Computed values

r2SCAN predicts that CaLa2Mg9 (R-3m) (remark: metallic, and in good metals electrons carry most of the heat) has a Pugh ratio (K/G) of 1.86, a longitudinal sound velocity vL of 4.71 km/s, a shear wave velocity of 2.64 km/s, a Debye velocity of 2.93 km/s, a Debye temp. of 289 K and a glass limit of κ_lat of 0.61 W/(m·K).
r2SCAN+U gives CsV(SO4)2 (No. 147) a Pugh ratio (K/G) of 1.29, a longitudinal sound velocity vL of 4.22 km/s, a shear wave velocity of 2.61 km/s, a Debye velocity of 2.88 km/s, a Debye temp. of 345 K and a glass limit of κ_lat of 0.85 W/(m·K).
r2SCAN+rVV10 predicts that Cu3Ga3Te4Se2 (No. 5) has a Pugh ratio (K/G) of 2.12, a longitudinal sound velocity vL of 4.13 km/s, a shear wave velocity of 2.22 km/s, a Debye velocity of 2.48 km/s, a Debye temp. of 252 K and a glass limit of κ_lat of 0.56 W/(m·K).
r2SCAN+rVV10 gives Y6SbAs2Se3 (No. 12) (remark: metallic, and in good metals electrons carry most of the heat) a Pugh ratio (K/G) of 1.57, a longitudinal sound velocity vL of 5.04 km/s, a shear wave velocity of 2.95 km/s, a Debye velocity of 3.27 km/s, a Debye temp. of 334 K and a glass limit of κ_lat of 0.71 W/(m·K).
r2SCAN+U predicts that strontium chromium fluoride (SrCrF6) (No. 148) has a Pugh ratio (K/G) of 1.56, a longitudinal sound velocity vL of 2.63 km/s, a shear wave velocity of 1.55 km/s, a Debye velocity of 1.72 km/s, a Debye temp. of 208 K and a glass limit of κ_lat of 0.53 W/(m·K).
r2SCAN gives Ag2MgF8 (P21/c) a Pugh ratio (K/G) of 1.81, a longitudinal sound velocity vL of 3.59 km/s, a shear wave velocity of 2.03 km/s, a Debye velocity of 2.25 km/s, a Debye temp. of 283 K and a glass limit of κ_lat of 0.76 W/(m·K).
r2SCAN gives YOF (yttrium oxyfluoride) (No. 61) a Pugh ratio (K/G) of 2.04, a longitudinal sound velocity vL of 6.75 km/s, a shear wave velocity of 3.68 km/s, a Debye velocity of 4.10 km/s, a Debye temp. of 518 K and a glass limit of κ_lat of 1.4 W/(m·K).
r2SCAN+rVV10 predicts that C3H5ClCu2N4S (No. 15) has a Pugh ratio (K/G) of 2.29, a longitudinal sound velocity vL of 4.30 km/s, a shear wave velocity of 2.26 km/s, a Debye velocity of 2.53 km/s, a Debye temp. of 330 K and a glass limit of κ_lat of 0.94 W/(m·K).
r2SCAN gives NbFeSb (F-43m) a Pugh ratio (K/G) of 2.01, a longitudinal sound velocity vL of 5.87 km/s, a shear wave velocity of 3.21 km/s, a Debye velocity of 3.58 km/s, a Debye temp. of 412 K and a glass limit of κ_lat of 1.0 W/(m·K). Measurements on NbFeSb (F-43m) find a mean speed of sound of 3.473 km/s (polycrystal, 300 K, ultrasonic pulse-echo) and a Debye temperature of 375 K (polycrystal, calorimetric, C/T vs T² fit below 11 K).
r2SCAN predicts that NbCoAl2 intermetallic (No. 123) (remark: metallic, and in good metals electrons carry most of the heat) has a Pugh ratio (K/G) of 1.57, a longitudinal sound velocity vL of 7.01 km/s, a shear wave velocity of 4.12 km/s, a Debye velocity of 4.56 km/s, a Debye temp. of 564 K and a glass limit of κ_lat of 1.5 W/(m·K).
r2SCAN gives AgH2As3O9 (No. 2) a Pugh ratio (K/G) of 2.04, a longitudinal sound velocity vL of 4.00 km/s, a shear wave velocity of 2.18 km/s, a Debye velocity of 2.43 km/s, a Debye temp. of 317 K and a glass limit of κ_lat of 0.89 W/(m·K).
r2SCAN predicts that zirconium carbide (Zr32C31) (No. 221) (remark: metallic, and in good metals electrons carry most of the heat) has a Pugh ratio (K/G) of 1.33, a longitudinal sound velocity vL of 8.29 km/s, a shear wave velocity of 5.08 km/s, a Debye velocity of 5.61 km/s, a Debye temp. of 705 K and a glass limit of κ_lat of 1.8 W/(m·K).
r2SCAN predicts that Ru2NbSn intermetallic (No. 139) (remark: metallic, and in good metals electrons carry most of the heat) has a Pugh ratio (K/G) of 2.48, a longitudinal sound velocity vL of 5.78 km/s, a shear wave velocity of 2.96 km/s, a Debye velocity of 3.32 km/s, a Debye temp. of 391 K and a glass limit of κ_lat of 1.0 W/(m·K).
r2SCAN predicts that magnesium iron boride (MgFeB4) (No. 65) (remark: metallic, and in good metals electrons carry most of the heat) has a Pugh ratio (K/G) of 1.22, a longitudinal sound velocity vL of 10.4 km/s, a shear wave velocity of 6.47 km/s, a Debye velocity of 7.13 km/s, a Debye temp. of 1041 K and a glass limit of κ_lat of 3.1 W/(m·K).
r2SCAN gives Ti6Ir5Pd intermetallic (No. 12) (remark: metallic, and in good metals electrons carry most of the heat) a Pugh ratio (K/G) of 2.61, a longitudinal sound velocity vL of 5.24 km/s, a shear wave velocity of 2.64 km/s, a Debye velocity of 2.96 km/s, a Debye temp. of 357 K and a glass limit of κ_lat of 0.96 W/(m·K).
r2SCAN+rVV10 gives barium tin sulfide (Ba4SnS5) (No. 79) a Pugh ratio (K/G) of 2.14, a longitudinal sound velocity vL of 4.01 km/s, a shear wave velocity of 2.15 km/s, a Debye velocity of 2.40 km/s, a Debye temp. of 227 K and a glass limit of κ_lat of 0.47 W/(m·K).
r2SCAN+rVV10 predicts that MgGaAlTeSe3 (P1) has a Pugh ratio (K/G) of 1.90, a longitudinal sound velocity vL of 3.89 km/s, a shear wave velocity of 2.16 km/s, a Debye velocity of 2.41 km/s, a Debye temp. of 240 K and a glass limit of κ_lat of 0.51 W/(m·K).
r2SCAN gives SbP2O7 (No. 14) a Pugh ratio (K/G) of 1.36, a longitudinal sound velocity vL of 5.12 km/s, a shear wave velocity of 3.12 km/s, a Debye velocity of 3.44 km/s, a Debye temp. of 432 K and a glass limit of κ_lat of 1.1 W/(m·K).
r2SCAN gives lanthanum scandium palladium silicide (LaScPd2Si2) (No. 164) (remark: metallic, and in good metals electrons carry most of the heat) a Pugh ratio (K/G) of 2.00, a longitudinal sound velocity vL of 5.41 km/s, a shear wave velocity of 2.97 km/s, a Debye velocity of 3.31 km/s, a Debye temp. of 367 K and a glass limit of κ_lat of 0.88 W/(m·K).
r2SCAN predicts that Ba2FeIr3O12 (R-3m) has a Pugh ratio (K/G) of 1.70, a longitudinal sound velocity vL of 5.41 km/s, a shear wave velocity of 3.11 km/s, a Debye velocity of 3.45 km/s, a Debye temp. of 433 K and a glass limit of κ_lat of 1.1 W/(m·K).
r2SCAN gives bismuth copper vanadium oxide (BiCu2VO6) (No. 2) a Pugh ratio (K/G) of 2.61, a longitudinal sound velocity vL of 4.76 km/s, a shear wave velocity of 2.40 km/s, a Debye velocity of 2.69 km/s, a Debye temp. of 343 K and a glass limit of κ_lat of 0.97 W/(m·K).
r2SCAN predicts that calcium ruthenium aluminum boride (CaRu2Al2B) (No. 123) (remark: metallic, and in good metals electrons carry most of the heat) has a Pugh ratio (K/G) of 1.53, a longitudinal sound velocity vL of 6.79 km/s, a shear wave velocity of 4.01 km/s, a Debye velocity of 4.44 km/s, a Debye temp. of 523 K and a glass limit of κ_lat of 1.3 W/(m·K).
r2SCAN predicts that yttrium gold fluoride (YAu3F12) (No. 167) has a Pugh ratio (K/G) of 2.96, a longitudinal sound velocity vL of 3.40 km/s, a shear wave velocity of 1.64 km/s, a Debye velocity of 1.84 km/s, a Debye temp. of 221 K and a glass limit of κ_lat of 0.60 W/(m·K).
r2SCAN predicts that lanthanum nickel aluminum silicide (La2Ni3AlSi4) (No. 115) (remark: metallic, and in good metals electrons carry most of the heat) has a Pugh ratio (K/G) of 1.71, a longitudinal sound velocity vL of 6.09 km/s, a shear wave velocity of 3.49 km/s, a Debye velocity of 3.87 km/s, a Debye temp. of 451 K and a glass limit of κ_lat of 1.1 W/(m·K).
r2SCAN+rVV10 gives Zr2Se3S (Pmn21) a Pugh ratio (K/G) of 1.66, a longitudinal sound velocity vL of 3.51 km/s, a shear wave velocity of 2.03 km/s, a Debye velocity of 2.25 km/s, a Debye temp. of 228 K and a glass limit of κ_lat of 0.49 W/(m·K).
r2SCAN predicts that MgPdAl intermetallic (No. 74) (remark: metallic, and in good metals electrons carry most of the heat) has a Pugh ratio (K/G) of 1.76, a longitudinal sound velocity vL of 6.03 km/s, a shear wave velocity of 3.43 km/s, a Debye velocity of 3.81 km/s, a Debye temp. of 446 K and a glass limit of κ_lat of 1.1 W/(m·K).
r2SCAN gives niobium aluminum nitride (Nb3Al3N) (No. 227) (remark: metallic, and in good metals electrons carry most of the heat) a Pugh ratio (K/G) of 1.50, a longitudinal sound velocity vL of 7.73 km/s, a shear wave velocity of 4.59 km/s, a Debye velocity of 5.08 km/s, a Debye temp. of 623 K and a glass limit of κ_lat of 1.6 W/(m·K).
r2SCAN+rVV10 gives Pr2BC (No. 12) (remark: metallic, and in good metals electrons carry most of the heat) a Pugh ratio (K/G) of 2.16, a longitudinal sound velocity vL of 3.75 km/s, a shear wave velocity of 2.00 km/s, a Debye velocity of 2.24 km/s, a Debye temp. of 236 K and a glass limit of κ_lat of 0.54 W/(m·K).
r2SCAN predicts that HfNiPdGa intermetallic (No. 216) (remark: metallic, and in good metals electrons carry most of the heat) has a Pugh ratio (K/G) of 10.1, a longitudinal sound velocity vL of 4.11 km/s, a shear wave velocity of 1.22 km/s, a Debye velocity of 1.39 km/s, a Debye temp. of 167 K and a glass limit of κ_lat of 0.60 W/(m·K).
r2SCAN predicts that Sr2RhPtZn intermetallic (No. 44) (remark: metallic, and in good metals electrons carry most of the heat) has a Pugh ratio (K/G) of 2.28, a longitudinal sound velocity vL of 3.77 km/s, a shear wave velocity of 1.99 km/s, a Debye velocity of 2.22 km/s, a Debye temp. of 233 K and a glass limit of κ_lat of 0.53 W/(m·K).
r2SCAN gives Ca2Ir2In3 intermetallic (No. 12) (remark: metallic, and in good metals electrons carry most of the heat) a Pugh ratio (K/G) of 2.36, a longitudinal sound velocity vL of 3.85 km/s, a shear wave velocity of 2.00 km/s, a Debye velocity of 2.24 km/s, a Debye temp. of 237 K and a glass limit of κ_lat of 0.55 W/(m·K).
r2SCAN gives barium gallium hafnium oxide (Ba3Ga2HfO8) (No. 164) a Pugh ratio (K/G) of 1.91, a longitudinal sound velocity vL of 5.28 km/s, a shear wave velocity of 2.93 km/s, a Debye velocity of 3.27 km/s, a Debye temp. of 389 K and a glass limit of κ_lat of 0.99 W/(m·K).